DFT results

Formula, Symmetry, Theory, Mean atomic volume [Å³/atom], observed
zinc-blende MgSe, F-43m, r2SCANh, 26.2, -
potassium cadmium arsenide KCd4As3, P4/mmm, DFT-r2SCAN, 26.6, "KCd4As3 (R-3m): volume = 25.91 Å³/atom (200 K, diffraction)"
LiNiCuSi, F-43m, DFT-r2SCAN, 10.9, -
wurtzite BeS, -, DFT-PBE, 14.5, -
titanium molybdenum nitride TiMoN, I41md, DFT-r2SCAN, 12.0, -
Al3BP4, P-43m, PET-OMAD-S (machine-learned potential), 18.0, -
lanthanum ruthenium indium boride LaRu2In2B, P4/mmm, DFT-r2SCAN, 18.7, -
PtMg, P213, PET-OMAD-S (machine-learned potential), 15.9, -
lithium oxide Li2O, P2/m, r2SCANh, 8.2, Li2O (Fm-3m): volume = 8.22 Å³/atom (diffraction)
lead bismuth telluride Pb3Bi2Te6, R-3m, DFT-r2SCAN, 35.2, -
niobium gallium boride Nb3GaB4, Pmmm, DFT-r2SCAN, 10.9, -
Li-Hg-In compound Li2HgIn2, I4/mmm, r2SCAN+rVV10, 19.8, -
PdSeS, P21/c, vdW-DF3-opt2, 20.3, -
antifluorite K2Se, -, DFT-r2SCAN, 37.8, volume = 37.69 Å³/atom (diffraction)
cubic CrKRb2F6, -, r2SCAN+U, 17.1, volume = 17.14 Å³/atom (diffraction)
FeCaON, C2, DFT-r2SCAN, 13.1, -